C₅H₁₁Cl₂O₃V (P1̄, triclinic) by r2SCAN+rVV10 -> V/N 10 Å³ per atom [expt.: volume = 10.35 Å³/atom (173 K, diffraction)]
K₃Sb₂Te₆Y (C2/m, monoclinic) by r2SCAN+rVV10 -> energy separation between the two highest valence bands 0.18 eV
CuGaNiPd (I4̄m2, tetragonal) by r²SCAN -> plasma frequency 6.66 eV, √⟨v_F²⟩ 8.88 ×10⁵ m/s, electrical resistivity times electron MFP 9.96 ×10⁻¹⁶ Ω m², ωp,min 5.64 eV, plasma frequency along the direction where it is highest 8.34 eV, electrical resistivity times electron mean free path (ρ·λ) for transport along the best axis 6.45 ×10⁻¹⁶ Ω m²
Al(HPO₄)(H₂PO₄)·H₂O (P2₁/c, monoclinic) by r2SCAN+rVV10 -> effective mass of holes at 10° to the c-axis 7.5 m_0, hole eff. mass (b direction) 8.9 m_0, m* of holes at 10° from the normal to (100) 20 m_0